formula	space group	case	functional	remark	result	measured
hexagonal WSeS	P-6m2	sulfur-on-tungsten antisite defect, 1d (1/3, 2/3, z) with z = 0.5	r2SCAN+rVV10 with HSE06 band edges	-	(−/0) level relative to the valence band maximum 0.99 eV; (−/0) level's depth below the conduction band minimum 0.18 eV	-
orthorhombic Rb2Te2	Pbam	-	r2SCAN+rVV10	-	rubidium 4p occupation number per atom 6.0; centroid of the occupied Rb 4p PDOS (E_VBM = 0) -11.65 eV; tellurium 5s occupation number per atom 1.8; centroid of the occupied Te 5s PDOS (E_VBM = 0) -10.38 eV; tellurium 5p occupation number per atom 4.8; centroid of the occupied Te 5p PDOS (E_VBM = 0) -1.87 eV	-
orthorhombic In11Ca3	Immm	-	DFT-r2SCAN	-	volume 27.1 A^3/atom	-
orthorhombic HgCs3Br6	Cmc21	-	r2SCAN+rVV10	-	N(E_F) 0.044 per eV per atom	-
cubic ordered Mg0.25Zn0.75Te	P-43m	(110)-plane biaxial strain: +3%	DFT-PBEsol	-	calculated direct band gap 0.961 eV	unstrained Mg0.25Zn0.75Te (alloy, F-43m): band gap 2.4 eV (UV-vis-NIR transmittance)
Hf3S2	I4/mmm	-	r2SCAN+D3(BJ)	-	density of states N(E) averaged over approximately E_F ± 0.2 eV 0.289 states/eV per atom	-
orthorhombic Al2EuCeO6	Imm2	-	DFT-r2SCAN	-	cerium 5d occupation number per atom 1.3; occupied Ce 5d band center relative to the Fermi level -4.62 eV; cerium 4f occupation number per atom 0.9; europium 5d occupation number per atom 1.0; occupied Eu 5d band center relative to the Fermi level -4.42 eV	-
beta-Si3N4	-	pressurized to 3 GPa	DFT-PBEsol	-	softest optical mode frequency at q = 0 (negative if unstable) 171.4 cm⁻¹; average lattice thermal conductivity at 300 K 147.6 W/mK; κ_L perpendicular to c at 300 K 98.34 W/mK; c-axis phonon thermal conductivity κ_ph at T = 300 K 246.1 W/mK; orientation-averaged phonon thermal conductivity at 300 K for isotopically pure material 153.6 W/mK	Si3N4 (P63/m) at ambient pressure: thermal conductivity 29 W/(m K) (ceramic, hot-pressed sintered body), thermal conductivity 69 W/(m K) (in the basal plane, 300 K); Si3N4 (β, P63/m) at ambient pressure: thermal conductivity 180 W/(m K) (single crystal, along c, single grain within a sintered ceramic, thermoreflectance microscopy)
(1 0 0) monoclinic In2Au3Pd4 surface	C2/m	8.3 Å thick film	DFT-r2SCAN	-	surface energy γ 1.30 J m-2	-
Fe2Zn5	P4/mbm	-	DFT-r2SCAN	-	ω_p 2.82 eV; root mean square (RMS) electron velocity on the Fermi surface 3.24 ×10⁵ m/s; figure of merit ρ_0λ 20.8 ×10⁻¹⁶ Ω m²; plasma frequency along the direction where it is lowest 2.36 eV; maximum plasma frequency 3.58 eV; ρλ along the most favorable axis 13.2 ×10⁻¹⁶ Ω m²	-
orthorhombic Ba4B11O20F	Cmc21	-	DFT-r2SCAN	-	first-neighbor distance r(B–O) 1.34 Å; first-neighbor distance r(Ba–F) 2.56 Å; first-neighbor distance r(Ba–O) 2.64 Å	-
Pd8Sn2Sb	C2/m	-	DFT-r2SCAN	-	palladium 4d occupation number per atom 9.4; occupied Pd 4d band center relative to the Fermi level -2.90 eV; tin 5s occupation number per atom 1.4; occupied Sn 5s band center relative to the Fermi level -8.12 eV; tin 5p occupation number per atom 2.5; occupied Sn 5p band center relative to the Fermi level -3.94 eV	-
orthorhombic La7GeN5	Cmcm	-	DFT-r2SCAN	-	electric field gradient V_zz at Ge 5.33 ×10²¹ V/m²; η of the EFG at Ge 0.43; Ge NQCC (absolute value) 25.3 MHz; highest zero-field quadrupole resonance frequency of the Ge nuclei 4.14 MHz	-
tetragonal Zr3Se	I-4	-	DFT-r2SCAN	-	calculated band gap 0.00 eV	-
orthorhombic Mg2Tm5S8	Immm	-	DFT-r2SCAN	-	volume 20.6 A^3/atom	-
2H-AlAgO2	-	-	G0W0 from r2SCAN	-	calculated E_g,dir − E_g (G0W0, no excitonic effects) 1.15 eV	-
trigonal Mn8Mo3Hf	P3m1	-	DFT-r2SCAN	-	nearest-neighbour Mn–Mn distance 2.39 Å; nearest-neighbour Mo–Mo distance 2.74 Å; first-neighbor distance r(Mo–Mn) 2.81 Å; first-neighbor distance r(Hf–Mn) 2.89 Å	-
Ca3La2Sb3O14	C2/m	121Sb Mössbauer spectrum	DFT-r2SCAN	-	mean isomer shift δ with respect to InSb 8.14 mm/s	-
monoclinic InAu4Sc	C2/m	-	DFT-r2SCAN	-	elastic shear modulus 32 GPa; Young's modulus (Y) 88 GPa	-
tetragonal ordered Ba0.25Ca0.75Mg	P4/mmm	-	DFT-r2SCAN	-	ε_2^inter(3 eV) 5.7; ε_2^inter(5 eV) 2.4	-
orthorhombic NaCsGeF6	Pbcm	-	r2SCAN+SOC	-	r2SCAN band gap with spin-orbit coupling 7.04 eV	-
Ba2Zn4GaSn3	P-4m2	-	DFT-r2SCAN	-	CIELAB lightness L* 78; CIE a* -1; CIELAB b* -4; metric chroma C*_ab 4	-
orthorhombic AlAg2Ba2	Immm	fixed Sr2Ag2Al cell	DFT-HSE06	-	softest optical mode frequency at q = 0 (negative if unstable) 69.14 cm⁻¹	-
film of B2 HoHg(100) on tetragonal RbAlF4(001)	-	-	r2SCAN+rVV10 with HSE06 band edges	this method failed a lab check: a barrier's change between two metals on one substrate; 4f levels left out	n-SBH 5.73 eV; p-SBH 3.93 eV	-
monoclinic FeMgSi2O6	C2/c	-	r2SCAN+U	-	E(VB) − E(VB−1) in the spin channel of the valence-band maximum 0.02 eV	-
orthorhombic Bi2In2Y5	Cmce	dilute Zr impurity	r2SCAN+rVV10	it replaces Y	ΔH_sol at saturation 0.26 eV; solute relaxation volume -10.3 Å³ per solute atom; magnetic moment m of the solute 1.0 μ_B	-
Pm-3m MgPd(111) on R-3m SrUO4(01-12)	-	-	r2SCAN+rVV10	-	shortest film–substrate distance 1.94 Å; interface dipole -0.630 eV	-
ScSbSe2	R-3m	-	r2SCAN+rVV10	-	formation energy per atom -1.12 eV/atom	-
tetragonal NiBa2O4	I4/mmm	-	DFT-r2SCAN	the magnetic order is undecided	net spin moment 0.11 μB/atom	-
MnCo4Zn2	Cmmm	-	DFT-r2SCAN	-	net spin moment 1.50 μB/atom	-
(0 1 1) orthorhombic RbSbTeO6 surface	Imma	-	DFT-r2SCAN	-	surface energy γ 1.15 J m-2	-
trigonal RhSCl	P3m1	-	r2SCAN+rVV10	-	mean atoms-in-molecules (AIM) basin volume for Rh 13.8 Å³; mean atoms-in-molecules (AIM) basin volume for S 20.9 Å³; mean atoms-in-molecules (AIM) basin volume for Cl 22.7 Å³	-